Simulation summary

When Sr3PbCu2O6 (P-1) (P-1 order with 44% unlike pairs) is calculated with HSE06 (remark: doubtful: this method may have relaxed the cell to another structure than the given one), the volume per atom is 14.8 Å^3/atom.
When a neutral S-on-Rh antisite in PdRh2S4 (I41/amd) (28-atom cell) is calculated with HSE06, the mean density of states in a window of roughly ±0.4 eV centred on EF is 0.385 states/eV per atom.
We ran r²SCAN+rVV10 on the Fd-3m C(110)/C2/m BiSe2(100) interface and found that its closest atomic contact across the interface is 2.02 Å.
We ran r²SCAN+rVV10 on the NbV3O10 (102) surface (P-4m2) (outermost layer O, subsurface O (out of VO3), half a layer of O, NbO2 (out of NbO3), V (out of VO) and O, from the bulk band edges) and found that its conduction band minimum below the vacuum level is 6.93 eV.
When OsP4 (C2221) is calculated with PBEsol, the ΔEf is -0.43 eV per atom.
When Fe2IrO6 (P42/mnm) is calculated with r²SCAN+U, the shear modulus G is 84.6 GPa, the modulus of elasticity is 222 GPa, the Poisson's ratio ν is 0.31, the D_calc is 7.06 g/cm³, the K is 198 GPa and the elastic anisotropy index Aᵁ is 1.7.
When Cu3TaSe4 (P-43m) is measured, the band gap is 2.35 eV. When sulvanite-type copper tantalum selenide is calculated with HSE06, the computed smallest direct gap is 3.03 eV, the computed energy gap including spin-orbit interaction is 2.43 eV and the computed smallest same-k valence-to-conduction gap with SOC is 3.01 eV.
When protactinium dioxide (Fm-3m) is calculated with r²SCAN, the C11 is 415 GPa, the C12 is 123 GPa and the C44 is 91.7 GPa.
We ran r²SCAN on Fe14GaSi (P4/mmm) and found that its electronic density of states at the Fermi level N(EF) is 0.49 per eV per atom.
We ran HSE06 on Hf3Ge3N8 (R-3m) (-1.5% biaxial strain in the (11-20) plane) and found that its computed lowest direct bandgap is 2.796 eV.
When VWRhPt (Pmmm) (+3% shear strain between [100] and [001]) is calculated with HSE06, the mean density of states in a window of roughly ±0.2 eV centred on EF is 0.385 states/eV per atom, the average electron speed at the Fermi level is 7.346 10⁵ m/s, the strain energy Es is 7.367 meV per atom and the tangential stress is 5.554 GPa.
When Hf2Fe2Co5 (Fmmm) is calculated with r²SCAN, the Hf-5d N(EF) per eV per Hf atom is 0.55, the Fe-3d N(EF) per eV per Fe atom is 0.45 and the Co-3d N(EF) per eV per Co atom is 0.65.
When electrons in Pb2O(SeO4) (C2/m) is calculated with HSE06+SOC, the maximum power factor per unit relaxation time (PF/τ) at 300 K is 5.7 ×10¹⁰ W/(m K² s), the maximum power factor per unit relaxation time (PF/τ) at 600 K is 14 ×10¹⁰ W/(m K² s) and the maximum power factor per unit relaxation time (PF/τ) at 900 K is 25 ×10¹⁰ W/(m K² s).
When the point defect Y_Ca in calcium oxide (in the growth that favours it most) is calculated with r²SCAN with HSE06 band edges (remark: further charges may be stable), the defect formation energy at mid-gap is -1.77 eV.
We ran r²SCAN+rVV10 on BaCaZnP2 (Cmc21) and found that its average self-force constant of Ba is 73 N/m, its average self-force constant of Ca is 71 N/m, its average self-force constant of Zn is 102 N/m and its average self-force constant of P is 105 N/m.
We ran r²SCAN on Nb3Mn2Al3 (Immm) and found that its occupation n_4d per Nb atom is 4.4, its barycentre of the filled part of the Nb 4d band referenced to the Fermi energy is -2.23 eV, its occupation n_3d per Mn atom is 5.7, its barycentre of the filled part of the Mn 3d band referenced to the Fermi energy is -2.48 eV, its occupation n_3p per Al atom is 2.3 and its barycentre of the filled part of the Al 3p band referenced to the Fermi energy is -3.19 eV.
When a vanadium dopant on a Hf site in Tl2HfSe3 (P21/m) (in the growth that favours it most) is calculated with r²SCAN+rVV10 with HSE06 band edges (remark: further charges may be stable), the defect formation energy at mid-gap is -0.05 eV.
When Al2CS (I-42d) is calculated with r²SCAN, the total (electronic + ionic) dielectric constant is 9.9.
When the I4/mcm CuAl2(110)/P42/mnm FeF2(101) interface is calculated with r²SCAN+rVV10 (remark: this method failed a lab check: work of separation), the work of separation is 0.88 J m-2.
We ran r²SCAN on La4MgGa3 (P4/mmm) and found that its closest La–Ga contact distance is 3.26 Å and its closest La–Mg contact distance is 3.35 Å.
When BaAgGa2Sn (Imm2) is calculated with r²SCAN, the occupation n_4p per Ga atom is 2.3, the barycentre of the filled part of the Ga 4p band referenced to the Fermi energy is -2.76 eV, the occupation n_5s per Sn atom is 1.5, the barycentre of the filled part of the Sn 5s band referenced to the Fermi energy is -7.17 eV, the occupation n_5p per Sn atom is 2.9 and the barycentre of the filled part of the Sn 5p band referenced to the Fermi energy is -2.77 eV.
When Zr7N8 (P-1) is calculated with r²SCAN, the interband contribution to ε2 at 0.5 eV is 24, the interband contribution to ε2 at 0.75 eV is 18, the interband contribution to ε2 at 1 eV is 30, the interband contribution to ε2 at 1.25 eV is 21, the interband contribution to ε2 at 1.5 eV is 9.5 and the interband contribution to ε2 at 2 eV is 3.4.
We ran r²SCAN on BaAu4Ge3 (P4/mmm) and found that its D_calc is 11 g/cm³.
When ordered CeI1.5Cl1.5 (P-6) is calculated with r²SCAN+U, the E_above_hull is 29 meV per atom and the D_calc is 4.95 g/cm³.
When Be2Si2P3Bi (C2) is calculated with HSE06, the volume per atom is 18.7 Å^3/atom.
When Tl3SrCd2F9 (P-3m1) is calculated with r²SCAN, the E_above_hull is 47 meV per atom, the atomisation energy per atom is 3.76 eV per atom, the D_calc is 6.55 g/cm³ and the DFT+SOC formation energy is -2.517 eV per atom.
When Rb2LiPO4 (Cmc21) is calculated with G0W0@r²SCAN, before the exciton, the computed G0W0 band gap without excitonic effects is 8.18 eV.
We ran PBEsol+SOC on Y3Co2Ga (P4/mmm) and found that its magnetization M is 0.16 μB/atom.
We ran r²SCAN on TiFe3Co8Si4 (Pm-3m) and found that its volume per atom is 11.2 Å^3/atom.
We ran r²SCAN+rVV10 on the silver dicyanamide (11-20) surface (P3121) (outermost layer N, subsurface 2 C, 2 N, N, 2 Ag (out of Ag3C2N4) and 2 C, from the bulk band edges) and found that its valence band maximum below the vacuum level is 6.81 eV.
When strontium dialuminate (C2/c) is calculated with r²SCAN, the average self-force constant of Sr is 117 N/m, the average self-force constant of Al is 461 N/m and the average self-force constant of O is 294 N/m.
We ran r²SCAN on Rh4Ir4Pt5 (I4/m) and found that its Rh-4d N(EF) per eV per Rh atom is 1.48, its Ir-5d N(EF) per eV per Ir atom is 1.08 and its Pt-5d N(EF) per eV per Pt atom is 1.03.